{"formula": "LiNbO3-type lead nickelate", "xc": "GGA-PBE", "largest atomic magnetic moment [μ_B]": 1.19, "saturation magnetisation μ_0M_s [T]": 0.00, "Fermi-level spin polarization magnitude [%]": 0.0, "E(lowest non-FM order) − E(FM) [meV per magnetic atom]": -169}
{"formula": "Ba1 Rh2 Sn2 Sr1", "sg": "P4/nmm", "xc": "r²SCAN", "largest atomic magnetic moment [μ_B]": 0.13, "saturation magnetisation μ_0M_s [T]": 0.00, "Fermi-level spin polarization magnitude [%]": 0.0}
{"formula": "Fe3 O8 Zn3", "sg": "C2/m", "xc": "r2SCAN+U", "remark": "the magnetic order is undecided", "largest atomic magnetic moment [μ_B]": 3.98, "saturation magnetisation μ_0M_s [T]": 0.00, "Fermi-level spin polarization magnitude [%]": 0.0, "E(lowest non-FM order) − E(FM) [meV per magnetic atom]": -3}
{"formula": "Ti2CoOs", "sg": "Fm-3m", "xc": "r²SCAN", "largest atomic magnetic moment [μ_B]": 1.46, "saturation magnetisation μ_0M_s [T]": 0.20, "Fermi-level spin polarization magnitude [%]": 56, "E(lowest non-FM order) − E(FM) [meV per magnetic atom]": 28.1}
{"formula": "Mn5 O8", "sg": "F-43m", "experimental value": "Mn5 O8 (C2/m): ordered moment = 2.4 μB (for Mn, 9 K, neutron powder diffraction)", "xc": "GGA-PBE", "largest atomic magnetic moment [μ_B]": 3.64, "saturation magnetisation μ_0M_s [T]": 0.42, "Fermi-level spin polarization magnitude [%]": 99, "E(lowest non-FM order) − E(FM) [meV per magnetic atom]": -57}
{"formula": "TiSi2", "sg": "I4/mmm", "xc": "r²SCAN", "largest atomic magnetic moment [μ_B]": 0.27, "saturation magnetisation μ_0M_s [T]": 0.00, "Fermi-level spin polarization magnitude [%]": 0.0, "E(lowest non-FM order) − E(FM) [meV per magnetic atom]": -6}
{"formula": "EuF2", "sg": "Fm-3m", "xc": "r2SCAN+rVV10", "remark": "the magnetic order is undecided", "largest atomic magnetic moment [μ_B]": 6.77, "saturation magnetisation μ_0M_s [T]": 1.69, "Fermi-level spin polarization magnitude [%]": 100, "E(lowest non-FM order) − E(FM) [meV per magnetic atom]": 1}
{"formula": "Co1 Cr1 Fe2 O6", "sg": "R3", "xc": "HSE", "largest atomic magnetic moment [μ_B]": 3.95, "saturation magnetisation μ_0M_s [T]": 0.85, "E(lowest non-FM order) − E(FM) [meV per magnetic atom]": -85}
{"formula": "Br6 Cr1 W1", "sg": "P-31m", "xc": "r2SCAN+rVV10", "largest atomic magnetic moment [μ_B]": 2.64, "saturation magnetisation μ_0M_s [T]": 0.00, "E(lowest non-FM order) − E(FM) [meV per magnetic atom]": -159.1}
{"formula": "Cr1 Ga3 Ir3 Ti2", "sg": "P6_3/mcm", "xc": "GGA-PBE", "largest atomic magnetic moment [μ_B]": 2.70, "saturation magnetisation μ_0M_s [T]": 0.00, "Fermi-level spin polarization magnitude [%]": 0.0, "E(lowest non-FM order) − E(FM) [meV per magnetic atom]": -320}
{"formula": "NpSe2 (neptunium diselenide)", "sg": "P4/nmm", "xc": "r²SCAN", "largest atomic magnetic moment [μ_B]": 3.75, "Fermi-level spin polarization magnitude [%]": 28}
{"formula": "As1 Co1 Fe1", "sg": "Pnma", "xc": "r²SCAN", "largest atomic magnetic moment [μ_B]": 2.83, "saturation magnetisation μ_0M_s [T]": 0.74, "Fermi-level spin polarization magnitude [%]": 7, "E(lowest non-FM order) − E(FM) [meV per magnetic atom]": 30}
{"formula": "O15 V7", "sg": "P1", "xc": "r²SCAN", "remark": "the magnetic order is undecided", "largest atomic magnetic moment [μ_B]": 1.27, "saturation magnetisation μ_0M_s [T]": 0.11, "Fermi-level spin polarization magnitude [%]": 100, "E(lowest non-FM order) − E(FM) [meV per magnetic atom]": -5}
{"formula": "C1 Ge1 Mn2 Y1", "sg": "Cmcm", "xc": "r²SCAN", "largest atomic magnetic moment [μ_B]": 2.50, "saturation magnetisation μ_0M_s [T]": 0.00, "Fermi-level spin polarization magnitude [%]": 0.0, "E(lowest non-FM order) − E(FM) [meV per magnetic atom]": -86}
{"formula": "K1 Mn1 O2", "sg": "C2/m", "xc": "r2SCAN+rVV10", "largest atomic magnetic moment [μ_B]": 3.22, "saturation magnetisation μ_0M_s [T]": 0.00, "E(lowest non-FM order) − E(FM) [meV per magnetic atom]": -67}
{"formula": "Fe1 Ga1 Li2 O4", "sg": "I-42m", "xc": "HSE", "largest atomic magnetic moment [μ_B]": 3.82, "saturation magnetisation μ_0M_s [T]": 0.00, "E(lowest non-FM order) − E(FM) [meV per magnetic atom]": -7}
{"formula": "Mn1 P1 Pd1", "sg": "P-62m", "xc": "r²SCAN", "largest atomic magnetic moment [μ_B]": 3.91, "saturation magnetisation μ_0M_s [T]": 0.00, "Fermi-level spin polarization magnitude [%]": 0.0, "E(lowest non-FM order) − E(FM) [meV per magnetic atom]": -15.2}
{"formula": "CrSbSe", "sg": "P213", "xc": "GGA-PBE", "largest atomic magnetic moment [μ_B]": 2.85, "saturation magnetisation μ_0M_s [T]": 0.54, "E(lowest non-FM order) − E(FM) [meV per magnetic atom]": 51}
{"formula": "Al1 Au1 Gd1", "sg": "Pnma", "xc": "r²SCAN", "remark": "the magnetic order is undecided", "largest atomic magnetic moment [μ_B]": 7.13, "saturation magnetisation μ_0M_s [T]": 1.35, "Fermi-level spin polarization magnitude [%]": 23, "E(lowest non-FM order) − E(FM) [meV per magnetic atom]": 0.0}
{"formula": "Co1 Cu1 Fe1 S4 Tl2", "sg": "P4_222", "xc": "HSE06+D3", "largest atomic magnetic moment [μ_B]": 3.68, "saturation magnetisation μ_0M_s [T]": 0.00, "E(lowest non-FM order) − E(FM) [meV per magnetic atom]": -187}
{"formula": "Fe1 Ru4 Si3", "sg": "I4_1/amd", "xc": "r2SCAN+rVV10", "largest atomic magnetic moment [μ_B]": 3.27, "saturation magnetisation μ_0M_s [T]": 0.49, "Fermi-level spin polarization magnitude [%]": 48, "E(lowest non-FM order) − E(FM) [meV per magnetic atom]": 29.4}
{"formula": "Nb2Se3S", "sg": "P3m1", "xc": "r2SCAN+rVV10", "remark": "the magnetic order is undecided", "largest atomic magnetic moment [μ_B]": 0.53, "saturation magnetisation μ_0M_s [T]": 0.15, "Fermi-level spin polarization magnitude [%]": 62, "E(lowest non-FM order) − E(FM) [meV per magnetic atom]": 2}
{"formula": "Cr1 Ni1 O6 Sb1", "sg": "C2/m", "xc": "r²SCAN", "remark": "the magnetic order is undecided", "largest atomic magnetic moment [μ_B]": 1.43, "saturation magnetisation μ_0M_s [T]": 0.38, "Fermi-level spin polarization magnitude [%]": 100, "E(lowest non-FM order) − E(FM) [meV per magnetic atom]": 3.7}
{"formula": "Ba2 Bi1 Ni1 O6", "sg": "R-3m", "xc": "r2SCAN+U", "largest atomic magnetic moment [μ_B]": 1.66, "saturation magnetisation μ_0M_s [T]": 0.00, "E(lowest non-FM order) − E(FM) [meV per magnetic atom]": -35}
{"formula": "Fe4 O5", "sg": "Cmcm", "xc": "r²SCAN", "remark": "the magnetic order is undecided", "largest atomic magnetic moment [μ_B]": 3.68, "saturation magnetisation μ_0M_s [T]": 0.58, "Fermi-level spin polarization magnitude [%]": 24, "E(lowest non-FM order) − E(FM) [meV per magnetic atom]": -96}
{"formula": "Li2 O6 Ru1 V1", "sg": "R3", "xc": "r2SCAN+rVV10", "largest atomic magnetic moment [μ_B]": 1.30, "saturation magnetisation μ_0M_s [T]": 0.00, "E(lowest non-FM order) − E(FM) [meV per magnetic atom]": -52.7}
{"formula": "perovskite potassium nickel trifluoride", "experimental value": "ordered moment = 1.9 μB (perovskite, for Ni, neutron diffraction)", "xc": "r2SCAN+U", "largest atomic magnetic moment [μ_B]": 1.74, "saturation magnetisation μ_0M_s [T]": 0.00, "E(lowest non-FM order) − E(FM) [meV per magnetic atom]": -72}
{"formula": "Os1 Re2 U2", "sg": "R-3m", "xc": "r²SCAN", "largest atomic magnetic moment [μ_B]": 1.54, "saturation magnetisation μ_0M_s [T]": 0.25, "Fermi-level spin polarization magnitude [%]": 16}
{"formula": "I6 Mn1 Tl2 V1", "sg": "R-3", "xc": "r2SCAN+U", "largest atomic magnetic moment [μ_B]": 4.64, "saturation magnetisation μ_0M_s [T]": 0.25, "E(lowest non-FM order) − E(FM) [meV per magnetic atom]": 7}
{"formula": "Co1 Fe3 Lu2", "sg": "P6_3/mmc", "xc": "r²SCAN", "largest atomic magnetic moment [μ_B]": 2.63, "saturation magnetisation μ_0M_s [T]": 0.89, "Fermi-level spin polarization magnitude [%]": 7, "E(lowest non-FM order) − E(FM) [meV per magnetic atom]": 94}
{"formula": "Fe2 Sc3 Si4 Ti1", "sg": "Cm", "xc": "r²SCAN", "largest atomic magnetic moment [μ_B]": 1.69, "saturation magnetisation μ_0M_s [T]": 0.12, "Fermi-level spin polarization magnitude [%]": 2, "E(lowest non-FM order) − E(FM) [meV per magnetic atom]": -53}
{"formula": "Fe2As (diiron arsenide)", "sg": "Pnma", "experimental value": "Fe2As (Cu2Sb type, P4/nmm): ordered moment = 1.28 μB (for Fe, site M(I))", "xc": "r²SCAN", "largest atomic magnetic moment [μ_B]": 2.93, "saturation magnetisation μ_0M_s [T]": 0.00, "Fermi-level spin polarization magnitude [%]": 0.0, "E(lowest non-FM order) − E(FM) [meV per magnetic atom]": -26.1}